Calculated properties

With MACE-MPA-0 (machine-learned potential), we obtain for La3YN (space group Pm-3m) a lowest optical phonon at the zone centre (negative if imaginary) of 59.55 cm⁻¹.

With DFT-PBEsol, we obtain for MoSi2C3 (space group P3m1) an elastic constant C33 of 474.5 GPa, an elastic constant C44 of 96.13 GPa, a Drude plasma energy (mean over directions) of 2.527 eV, a Drude plasma energy (in the basal plane) of 2.942 eV, a Drude plasma energy (along c) of 1.360 eV and a resistivity times mean free path, ρλ (mean over directions) of 27.97 10⁻¹⁶ Ω m².

Calculations on cubic Mg₂O₄Si (space group #227) (ε_biax = +1.6% in the (001) plane) with PET-MAD-S 1.6 (machine-learned potential) yield an energy relative to the unstrained cell of 5.197 meV/atom and a mean in-plane stress, positive in tension of 5.406 GPa.

With DFT (LDA), we obtain for half-Heusler LiNZn a shear modulus (Hill average) of 101.8 GPa, a Young's modulus (Hill average) of 245.8 GPa, an elastic constant C11 of 314.8 GPa, an elastic constant C12 of 52.42 GPa and an elastic constant C44 of 85.83 GPa.

With DFT-r2SCAN, we obtain for trigonal Ga₃Pt₂ (space group #164) a density of states within about 0.2 eV of the Fermi level of 0.227 states/eV per atom, a Drude plasma energy (mean over directions) of 5.446 eV, a Drude plasma energy (in the basal plane) of 6.015 eV, a Drude plasma energy (along c) of 4.075 eV, a resistivity times mean free path, ρλ (mean over directions) of 15.29 10⁻¹⁶ Ω m² and a resistivity times mean free path, ρλ (in the basal plane) of 12.68 10⁻¹⁶ Ω m².

With DFT-r2SCAN, we obtain for NaFeGe (space group P4/nmm) a magnetic moment of 0.00 μB/atom.

Calculations on rhombohedral CEuO₃ (space group #160) with DFT-r2SCAN yield a volume of 12.7 Å³/atom.

Calculations on trigonal AsLi₃P₂Sn₃ (space group #157) with DFT-r2SCAN yield a magnetic moment of 0.00 μB/atom.

Calculations on monoclinic ordered Cs₀.₆Rb₀.₄SCN (space group #8) with DFT-r2SCAN yield a density of 2.69 g/cm³, an energy above competing phases of 43 meV/atom and a cohesive energy of 4.54 eV/atom.

Calculations on orthorhombic AgAlAs₂Cs₂ (space group #72) with r²SCAN+rVV10 yield a density of 5.34 g/cm³ and a cohesive energy of 3.01 eV/atom.

With DFT-PBEsol, we obtain for rock-salt CHf (space group #225) a volume of 12.2 Å³/atom.

Calculations on tetragonal CsI₆RbSn (space group #118) with r²SCAN+rVV10 yield a calculated band gap of 0.64 eV.

With DFT-PBEsol, we obtain for tetragonal Al₂Ti (space group #139) a resistivity times mean free path, ρλ (in the basal plane) of 13.07 10⁻¹⁶ Ω m² and a resistivity times mean free path, ρλ (along c) of 13.60 10⁻¹⁶ Ω m².

Calculations on TiTcO4 (space group I41md) (bands: r2scan, kelvin: 600) with r²SCAN+DMFT on the frontier bands at 600 K, paramagnetic yield a paramagnet's gap by DMFT on the frontier bands of 1.4 eV and a paramagnet's lasting local moment along one axis by DMFT on the frontier bands of 2.9 μB.

Calculations on tetragonal O₆PbTa₂ (space group #83) with DFT-HSE06 (remark: without LO-TO splitting) yield a highest zone-center phonon of 1002 cm-1.

Calculations on rhombohedral perovskite AlLaO₃ (P = 8 GPa) with DFT-PBEsol yield a calculated band gap of 3.89 eV. In experiments on AlLaO3 (perovskite, R-3c) at ambient pressure, the band gap is 5.6 eV.

Calculations on tetragonal ordered CuI₀.₅Cl₀.₅ (space group #115) with DFT-PBEsol yield a transverse speed of sound in a polycrystal of 1.579 km/s and an elastic Debye temperature of 188.7 K.

Calculations on monoclinic B₉O (space group #12) with DFT-HSE06 yield a calculated band gap of 2.69 eV.

Calculations on hexagonal B₂CsGdPt₆ (space group #191) with DFT-r2SCAN yield a shear modulus of 27 GPa and a Young's modulus of 69 GPa.

With DFT-r2SCAN, we obtain for SrGa2Sb2O7 (space group R32) an electronic permittivity of 3.44, a lowest optical vibration at Γ of 36 cm⁻¹ and a highest vibration at Γ, with the longitudinal shift of 909 cm⁻¹.

Calculations on tetragonal La₃N₅W (space group #140) with DFT-HSE06 yield a calculated least direct gap of 1.60 eV.

Calculations on tetragonal Cs₂H₄Mg (space group #139) with DFT-r2SCAN yield a magnetic moment of 0.00 μB/atom.

Calculations on Rb3CuO2 (space group P21/c) with DFT-PBEsol yield a lattice constant a of 6.676 Å, a lattice constant b of 9.613 Å, a lattice constant c of 9.345 Å and a β of the conventional cell of 111.9 °. Experimentally, it has a = 9.319, b = 9.658, c = 6.759 Å (X-ray diffraction, on the paper's own axes).

Calculations on tetragonal AsIn₃P₂ (space group #119) with DFT-PBEsol yield a lowest optical phonon at the zone centre (negative if imaginary) of 54.13 cm⁻¹, a mean lattice thermal conductivity at 300 K of 32.12 W/(m K), a lattice thermal conductivity across the c axis at 300 K of 35.49 W/(m K) and a mean lattice thermal conductivity at 300 K with a single isotope of each element of 32.24 W/(m K).